C1b MnPtSn by rev-vdW-DF2 → V/N 19.6 Å³/atom [measured: volume = 20.48 Å³/atom (diffraction)]
SrAuP in P2_13 by HSE06 → V/N 24.3 Å³/atom
LuSe2 in Pnma by vdW-DF-cx → V/N 26.9 Å³/atom
Ag16Hg7RhGe8S32 in P1 by r²SCAN → V/N 23.0 Å³/atom
YAgO2 in Pnma by r²SCAN → V/N 14.7 Å³/atom
SrMgPdSn2 in P4/nmm by r²SCAN → V/N 25.4 Å³/atom
Ba2SrCa7Cd2 in I4mm by r2SCAN+SOC → V/N 42.2 Å³/atom
LaNaSeSO8 in P3m1 by PBEsol → V/N 15.2 Å³/atom